* Sr₂Ag₃AuZn₄ (space group No. 115): r²SCAN σ_abs/V for a small spherical nanoparticle in water at λ = 400–700 nm 21 μm²/μm³, σ_abs/V for a small spherical nanoparticle in water at λ = 700–1350 nm 3.4 μm²/μm³
* Cs₂Ac₂SeS₃ (space group No. 6), -0.8% [100] uniaxial strain: DD-RSH-CAM calculated direct gap E_g,dir 4.262 eV
* NbMnCoRu (space group No. 216): r²SCAN 450 nm reflectance 62 %, 550 nm reflectance 55 %, 633 nm reflectance 57 %, 650 nm reflectance 58 %
* non-crystalline (B₂O₃)₀.₄₆(SiO₂)₀.₅₄: r²SCAN (remark: a learned potential made the glass) static relative permittivity ε_r 3.825
* Zr3Ni2PtZn3 (space group P-62m): r²SCAN single-crystal elastic constant C11 226 GPa, single-crystal elastic constant C12 108 GPa, single-crystal elastic constant C13 129 GPa, single-crystal elastic constant C33 163 GPa, single-crystal elastic constant C44 66.0 GPa
* Ag₂GaBSe₄ (space group No. 82), CB electrons: HSE06 + SOC Seebeck coefficient α for a doping density of 1e+18/cm³ at 900 K -392 uV/K, Seebeck coefficient α for a doping density of 1e+19/cm³ at 900 K -204 uV/K, Seebeck coefficient α for a doping density of 1e+20/cm³ at 900 K -75 uV/K
* SrCu₅Ga₇ (space group No. 44): r²SCAN surface energy of the most stable facet and termination 0.67 J/m2, Φ (lowest-energy face, lowest-energy termination) 3.56 eV
* lead metasilicate (space group No. 221): MACE-MPA-0 (machine-learned potential) incompressibility 148 GPa; vs experiment: PbSiO3 (P2/c): bulk modulus = 52 GPa (synchrotron X-ray diffraction in a diamond anvil cell with helium)
* BaLaMnN₄ (space group No. 11): r²SCAN ε_∞ 5.78, ionic part of the relative permittivity 14.6, refractive index 2.41, linear birefringence 0.207, reflectance R (hν < E_g) 0.170, electronic contribution to the polarizability 17.3 Å³ per formula unit
* C₁₀H₁₄F₆N₂O₄V₂ (space group No. 2): r²SCAN+rVV10 average net Bader charge per N atom -1.37 e, average net Bader charge per H atom 0.36 e, average net Bader charge per V atom 2.21 e, average net Bader charge per C atom 0.21 e, average net Bader charge per O atom -1.08 e, average net Bader charge per F atom -0.76 e
* delafossite YCuO₂ (space group No. 166), T = 300 K: r²SCAN frequency below which phonons contribute 50% of κ_L 55 1/cm, frequency below which phonons contribute 90% of κ_L 145 1/cm
* InSbS₃ (space group No. 36), +1.2% [010] uniaxial strain: PBE0 calculated direct gap E_g,dir 2.342 eV
* YAgIn2 (space group I4/mmm): r²SCAN Ag–In nearest-neighbor distance 2.92 Å, Y–Ag nearest-neighbor distance 3.09 Å, Y–In nearest-neighbor distance 3.20 Å
* TaRuAs (space group F-43m), electrons: HSE06 + SOC Seebeck coefficient α for a doping density of 1e+18/cm³ at 600 K -565 uV/K, Seebeck coefficient α for a doping density of 1e+19/cm³ at 600 K -368 uV/K, Seebeck coefficient α for a doping density of 1e+20/cm³ at 600 K -188 uV/K, Seebeck coefficient α for a doping density of 1e+21/cm³ at 600 K -93 uV/K
* Zr₂GeN₄ (space group No. 62): PET-MAD, harmonic, on a structure that the potential relaxed and DFT didn't lowest zone-center optical phonon frequency (MLIP, imaginary shown as negative) 23 1/cm, highest Γ-point phonon frequency without LO-TO splitting (machine-learning potential) 845 1/cm, phonon ω_min over cell-doubling q (ML potential, < 0 if imaginary) 51 1/cm, largest imaginary phonon frequency from a machine-learning potential (given as negative, 0 if none) 0 1/cm, maximum phonon frequency (machine-learning potential) 889 1/cm, average phonon frequency from a machine-learning interatomic potential 396 1/cm
* SnSiSe₃ (space group No. 14): r²SCAN+rVV10 shifted to the HSE06 gap refractive index at 589 nm for light polarized at 36° to a 2.97, n at 589 nm along the indicatrix axis 20° from the crystallographic c axis 3.20, refractive index for 589 nm light polarised parallel to the b-axis 3.42